Simulation summary

r2SCAN0 gives CsYZnSe3 (Cmcm) a calculated least direct gap of 4.12 eV. Experimentally, it has an optical gap of 2.41 eV (orthorhombic, (010) face). HSE06 predicts that alpha-CsCl has a calculated least direct gap of 6.41 eV. When it is measured, the band gap is 8.3 eV. HSE06 gives K4TlI5 (I4/m) a calculated least direct gap of 4.10 eV, a calculated band gap with spin-orbit coupling of 3.61 eV and a calculated least direct gap with spin-orbit coupling of 3.61 eV. GW (G0W0 from r2SCAN) gives CsBeF3 (Pnma) a calculated least direct gap of 11.55 eV, a quasiparticle weight at valence top of 0.82, a quasiparticle weight at conduction bottom of 0.90, a calculated band gap with spin-orbit coupling of 11.51 eV and a calculated least direct gap with spin-orbit coupling of 11.55 eV. r2SCAN+rVV10 predicts that Rb2ZrS4 (Pbca) has a calculated least direct gap of 2.25 eV. HSE06 gives Li2EuYF8 (I-4) a calculated least direct gap of 5.43 eV. HSE06 predicts that C4H8ClNO2S (P21/c) has a calculated least direct gap of 4.57 eV and a calculated band gap with spin-orbit coupling of 4.56 eV. HSE06 gives Ba4CaCu2V4F28 (C2) a calculated least direct gap of 2.03 eV. HSE06 gives KLiCoCl4 (P21/m) a calculated least direct gap of 4.63 eV. HSE06 predicts that CaV2O6 (C2/m) has a calculated least direct gap of 4.65 eV, a density of 2.90 g/cm³ and an energy above competing phases of -30 meV/atom. HSE06 predicts that BaYAuS3 (Cmcm) has a calculated least direct gap of 2.65 eV, a calculated band gap with spin-orbit coupling of 2.46 eV and a calculated least direct gap with spin-orbit coupling of 2.61 eV. HSE06 predicts that Na2LaTmTe4 (P2/m) (remark: 4f levels left out) has a calculated least direct gap of 1.90 eV, a calculated band gap with spin-orbit coupling of 1.63 eV and a calculated least direct gap with spin-orbit coupling of 1.63 eV. HSE06 predicts that KThF5 (C2/c) has a calculated least direct gap of 9.37 eV, a calculated band gap with spin-orbit coupling of 9.07 eV and a calculated least direct gap with spin-orbit coupling of 9.20 eV. r²SCAN predicts that Ag3PO4 (R3c) has a calculated least direct gap of 1.07 eV. HSE06 gives Lu2Y2C3 (I213) a calculated least direct gap of 1.14 eV and a calculated band gap with spin-orbit coupling of 1.13 eV. HSE06 gives BiN2F5 (Immm) a calculated least direct gap of 4.62 eV, a calculated band gap with spin-orbit coupling of 4.46 eV and a calculated least direct gap with spin-orbit coupling of 4.67 eV. r2SCAN+rVV10 gives Na3CuCl6 (R-3m) a calculated least direct gap of 0.63 eV. HSE06+D3 gives kyawthuite (BiSbO4) (C2/c) a calculated least direct gap of 4.77 eV. HSE06 gives La3OS3 (Pnma) a calculated least direct gap of 0.42 eV. HSE06 predicts that brownmillerite-type Sr2Fe2O5 (Ima2) has a calculated least direct gap of 3.30 eV. In the lab, Sr2Fe2O5 (Ima2) shows a band gap of 2.0 eV (film, optical transmission edge). HSE06 predicts that Na6Si2Se7 (C2/c) has a calculated least direct gap of 3.31 eV and a calculated band gap with spin-orbit coupling of 3.25 eV. GW (G0W0 from r2SCAN) predicts that TaVO4 (C2/m) has a calculated least direct gap of 2.26 eV, a calculated band gap with spin-orbit coupling of 2.20 eV, a quasiparticle weight at valence top of 0.68 and a quasiparticle weight at conduction bottom of 0.68. HSE06 predicts that EuY2Se4 (Pnma) has a calculated least direct gap of 1.74 eV. GW (G0W0 from r2SCAN) predicts that BaCaCdSb2 (Cmc21) has a calculated least direct gap of 1.32 eV, a quasiparticle weight at valence top of 0.77, a quasiparticle weight at conduction bottom of 0.77, a calculated band gap with spin-orbit coupling of 0.92 eV and a calculated least direct gap with spin-orbit coupling of 1.19 eV.